Simulation summary

At the DFT-r2SCAN level, RaZnAm2S5 (I4/mcm) shows a field gradient Vzz (Ra) of -7.73 ×10²¹ V/m², a field gradient's asymmetry (Ra) of 0.00, a field gradient Vzz (Zn) of -3.11 ×10²¹ V/m², a field gradient's asymmetry (Zn) of 0.00, a quadrupole coupling size (Zn) of 9.18 MHz and a highest NQR line (Zn) of 2.76 MHz. According to DD-RSH-CAM, as a correction to r2SCAN+rVV10, rock-salt calcium selenide(100) (Fm-3m) has a surface ionisation energy by DD-RSH-CAM of 5.51 eV and a surface electron affinity by DD-RSH-CAM of 2.05 eV. When CaSe (Fm-3m) is measured, the surface electron affinity is 2.32 eV (temperature dependence of conductivity and thermionic emission). According to DFT-r2SCAN, Hf2RuGa3 (P6_3/mmc) has a quadrupole coupling size (Ru) of 52.1 MHz, a highest NQR line (Ru) of 15.6 MHz, a field gradient Vzz (Ga) of -7.42 ×10²¹ V/m², a field gradient's asymmetry (Ga) of 0.21, a quadrupole coupling size (Ga) of 30.7 MHz and a highest NQR line (Ga) of 15.4 MHz. At the r2SCAN + SOC level, Sr3P2 (I-42d) shows a valence spin splitting of 0.00 meV and a conduction spin splitting of 0.00 meV. According to Boltzmann equation in r2SCAN, Cu3Au3Nb2Se8 (P222) has a share of the lattice thermal conductivity that is tunnelling between modes at 300 K by the Boltzmann equation in r2SCAN of 7.70 %, a mean width of the phonons, as a share of their frequency, at 300 K by the Boltzmann equation in r2SCAN of 4.60 % and a mean lattice thermal conductivity at 300 K by the Boltzmann equation in r2SCAN of 1.05 W/(m K). At the r2SCAN+D3(BJ)-ATM level, a neutral vacant In site (Va(In)) (site 6 of 6) in ZnIn6GeN8 (Pm) (32-atom cell, from the pure elements) shows a formation energy of 6.19 eV. According to r2SCAN+rVV10, for the best-conducting or the mean polarisation, SrLaBi (I4/mmm) (remark: above a zero of ε1 at 1.38 eV that is too damped to count) has an energy of the lowest plasmon for the best-conducting or the mean polarisation of 10.72 eV. According to DFT-r2SCAN, Y7Ir2S2 (Imm2) has a shear modulus of 36.4 GPa, a Young's modulus of 93.7 GPa, a Poisson ratio of 0.29, a density of 6.71 g/cm³, a hydrostatic bulk modulus of 72.0 GPa and a universal anisotropy index of 0.41. At the DFT-r2SCAN level, ZrTa2NbB4 (Pmm2) shows a states at the Fermi level of 0.23 per eV per atom. At the DFT-HSE06 level, Li6Mn2ON2S (P4mm) shows a calculated band gap of 2.29 eV. At the r2SCAN+U level, MnZr(AsO4)2 (I-4m2) shows an energy above hull of 0.0 meV/atom and a density of 4.97 g/cm³. According to r2SCAN+rVV10, a self-localized hole in Ga2SbSe4 (P4/nnc) has a trapping energy of 0.19 eV, a level above valence band of 0.57 eV and a distortion energy of 0.38 eV. At the DFT-r2SCAN level, AgBSe2 (Cc) shows a field gradient Vzz (Ag) of -7.83 ×10²¹ V/m², a field gradient's asymmetry (Ag) of 0.87, a field gradient Vzz (B) of 2.14 ×10²¹ V/m², a field gradient's asymmetry (B) of 0.23, a quadrupole coupling size (B) of 2.10 MHz and a highest NQR line (B) of 1.06 MHz. According to r2SCAN+U, NiSc2SnO6 (R3) has an elastic constant (C11) of 306 GPa, an elastic constant (C12) of 156 GPa, an elastic constant (C13) of 122 GPa, an elastic constant (C33) of 257 GPa, an elastic constant (C44) of 80.5 GPa and an elastic constant (C14) of 4.6 GPa. According to r2SCAN+rVV10, ordered ZnTe0.5Se0.5 (Cm) (at 600 K) has a frequency below which heat is carried in 100 nm grains (50%) of 49 cm-1 and a frequency below which heat is carried in 100 nm grains (90%) of 101 cm-1. At the HSE06 + SOC level, conduction electrons in ordered AlSb0.125As0.875 (F-43m) shows a Seebeck coefficient at 900 K (doping 1e+18 per cm³) of -502 μV/K, a Seebeck coefficient at 900 K (doping 1e+19 per cm³) of -310 μV/K and a Seebeck coefficient at 900 K (doping 1e+20 per cm³) of -164 μV/K. At the r2SCAN+rVV10 level, NaTlBa2Br6 (R3) shows a band centre from the valence band top (filled shells, Br 4p) of -1.47 eV. At the PET-OMat-S (machine-learned potential) level, InGa3BAs5 (R3m) shows a shear modulus (Hill average) of 35.04 GPa, a Young's modulus (Hill average) of 88.52 GPa, an elastic constant C11 of 106.2 GPa, an elastic constant C12 of 39.01 GPa, an elastic constant C13 of 32.93 GPa and an elastic constant C33 of 141.0 GPa. At the DFT-r2SCAN level, LiCe2HO3 (Immm) shows a bulk over shear modulus of 1.73, a longitudinal sound speed of 5.88 km/s, a transverse sound speed of 3.36 km/s, a mean sound speed of 3.73 km/s, a Debye temperature of 486 K and a minimum lattice thermal conductivity of 1.3 W/(m K). At the DFT-r2SCAN level, NdRhGe3(100) (I4mm) shows a work function of 4.11 eV. At the DFT-r2SCAN level, AgZnAl2 (R3m) shows an interband ε2 (3 eV) of 12 and an interband ε2 (5 eV) of 2.0. According to r2SCAN+rVV10, hexagonal Ba4Ta2O9(0001) with a cubic lanthanum hexaboride (111) overlayer (remark: this method failed a lab check: work of separation) has a work of separation of 0.79 J/m². According to HSE06 + SOC, mobile holes (h⁺) in RbCu2VS4 (Ama2) has a highest power factor over relaxation time (300 K) of 18 ×10¹⁰ W/(m K² s), a highest power factor over relaxation time (600 K) of 36 ×10¹⁰ W/(m K² s) and a highest power factor over relaxation time (900 K) of 45 ×10¹⁰ W/(m K² s). According to r2SCAN with HSE06 band edges, a vacant Si site (Va(Si)) in BaGa2Si2O8 (C2/c) (site 8f at 0.08 0.36 0.52) (remark: further charges may be stable) has a zero phonon line (electron capture at charge -1) of 3.24 eV and a relaxation energy (electron capture at charge -1) of 3.00 eV. According to DFT-r2SCAN, CaGeIrO5 (C2/c) has a distance to the next valence band of its spin of 0.01 eV. At the DFT-HSE06 level, WO(PO4) (Pna2_1) shows an electronic permittivity of 4.29, a refractive index of 2.07, a birefringence of 0.375, a reflectance below the gap of 0.122 and an electronic polarisability of 12.2 Å³ per formula unit. At the DFT-r2SCAN level, Rb3GdF6 (C2) shows an other spins edge below the valence band top of 0.76 eV and an other spins edge above the conduction band bottom of 0.05 eV. At the r2SCAN+rVV10 level, Mo-site Fe (Fe(Mo)) in La2MoO5 (I4/m) (1 in 4) shows a substitution energy of 1.74 eV. According to DFT-r2SCAN, Ti12Ga3Ge (Pmmm) (remark: the magnetic order is undecided) has a largest atomic moment of 0.65 μB, a magnetisation of 0.06 T and a size of the spin polarisation at Fermi level of 14 %. According to DFT-r2SCAN, Gd2(CN2)NBr (Cmmm) has a volume of 16.6 Å³ per atom. According to DFT-HSE06, orthorhombic lanthanum indate (-2.25% uniaxial strain along [100], other dimensions held) has a calculated smallest direct gap of 4.511 eV, an energy relative to the unstrained cell of 5.751 meV/atom and a uniaxial stress, positive in tension of -5.928 GPa. At the DFT-r2SCAN level, HfZrMoAu (P4mm) shows a reflectance (450 nm) of 50 %, a reflectance (550 nm) of 50 %, a reflectance (633 nm) of 50 % and a reflectance (650 nm) of 50 %.